At the DFT-PBEsol level, HfTiMn2Cu8Ga4 (I4/mmm) shows a total magnetic moment per atom of 0.5 μ_B/atom.

According to DFT-r2SCAN, CrMgO4 (C2/m, No. 12) has a total magnetic moment per atom of 0.0 μ_B/atom.

According to DFT-r2SCAN, Pu3RbCs4O12 (I4/mmm, No. 139) has a total magnetic moment per atom of 0.1 μ_B/atom.

At the r2SCAN+SOC level, Pt3V (Pm-3m, No. 221) (-1% uniaxial strain along [111]) (remark: doubtful) shows a total magnetic moment per atom of 0.3 μ_B/atom. In the lab, unstrained Pt3V (Pm-3m) shows a saturation moment per atom of 0.025 μB (4.2 K, high-field magnetization to 150 kOe).

According to DFT (LDA), FeCs3O4 (I4/mmm, No. 139) has a total magnetic moment per atom of 0.6 μ_B/atom.

According to r2SCAN+rVV10, AlZnNOF6 (C2/m, No. 12) has a total magnetic moment per atom of 0.0 μ_B/atom.

At the DFT-HSE06 level, Ni3Co4Ag (P3m1, No. 156) (remark: doubtful: the cell isn't fully relaxed) shows a total magnetic moment per atom of 1.4 μ_B/atom.

At the DFT-r2SCAN level, Al4IrCeSi2 (P4/mmm, No. 123) shows a total magnetic moment per atom of 0.0 μ_B/atom.

At the DFT-r2SCAN level, Ti3Pt2In3 (P-62m) shows a total magnetic moment per atom of 0.1 μ_B/atom.

At the r2SCAN+U level, Pu2KI6 (P-31m, No. 162) shows a total magnetic moment per atom of 1.2 μ_B/atom.

According to r2SCAN+rVV10, Pr3Si2S8I (C2/c, No. 15) (remark: 4f moments left out) has a total magnetic moment per atom of 0.0 μ_B/atom.

According to DFT-r2SCAN, PbNb2Ta2Se (Pmma, No. 51) has a total magnetic moment per atom of 0.0 μ_B/atom.

At the DFT-r2SCAN level, MnRhCuAu (I-4m2) shows a total magnetic moment per atom of 0.0 μ_B/atom.

At the DFT-HSE06 level, Co5Ru (Cmmm, No. 65) (remark: doubtful: it relaxed to a cell whose proportions differ from the given one's by over 8%) shows a total magnetic moment per atom of 2.0 μ_B/atom.

According to DFT-r2SCAN, RuGdO3 (Pnma, No. 62) (remark: the magnetic order is undecided) has a total magnetic moment per atom of 0.0 μ_B/atom.

According to DFT-r2SCAN, InFeSc (I4mm, No. 107) has a total magnetic moment per atom of 0.5 μ_B/atom.

According to DFT-PBEsol, ThCr2Si2-type Co2SmSi2 (remark: 4f moments left out) has a total magnetic moment per atom of 0.0 μ_B/atom.

According to r2SCAN+U, Fe4Sb2O9 (P321, No. 150) has a total magnetic moment per atom of 0.0 μ_B/atom.

At the DFT-r2SCAN level, V2W5Cr (Pbam) shows a total magnetic moment per atom of 0.0 μ_B/atom.

At the r2SCAN+rVV10 level, C10H11CoNO8 (P21) shows a total magnetic moment per atom of 0.0 μ_B/atom.

According to r2SCAN+rVV10, scheelite-type ReKO4 has a total magnetic moment per atom of 0.0 μ_B/atom.

At the DFT-r2SCAN level, Ga5Mn2 (P4/mbm, No. 127) (remark: the magnetic order is undecided) shows a total magnetic moment per atom of 0.7 μ_B/atom. Experiment gives it a saturation moment per atom of 0.3871 μB (magnetisation measurement).

According to DFT-r2SCAN, Ga3B19N16 (P-3m1, No. 164) has a total magnetic moment per atom of 0.0 μ_B/atom.

According to DFT-r2SCAN, the Sn2IrEu(001) surface (Cmcm, No. 63) (7.5 Å film) has a total magnetic moment per atom of 1.7 μ_B/atom.

At the DFT-r2SCAN level, N2H8KSiF7 (P2_12_12_1, No. 19) shows a total magnetic moment per atom of 0.0 μ_B/atom.

According to DFT-r2SCAN, HfCrB4 (Cmmm) has a total magnetic moment per atom of 0.0 μ_B/atom.

According to r2SCAN+U, Cu2NiMn3P6O24 (P1, No. 1) has a total magnetic moment per atom of 0.0 μ_B/atom.

At the DFT-r2SCAN level, VFe2Ni (P4/mmm) shows a total magnetic moment per atom of 0.7 μ_B/atom.

According to r2SCAN+rVV10, CdNa2F4 (Pbam, No. 55) has a total magnetic moment per atom of 0.0 μ_B/atom.

According to r2SCAN+rVV10, CuCsIBr6 (P1, No. 1) has a total magnetic moment per atom of 0.0 μ_B/atom.

At the DFT-PBEsol level, Ir3Fe (Pm-3m, No. 221) shows a total magnetic moment per atom of 0.0 μ_B/atom.

According to r2SCAN+rVV10, Ru3Te5 (Cm, No. 8) has a total magnetic moment per atom of 0.0 μ_B/atom.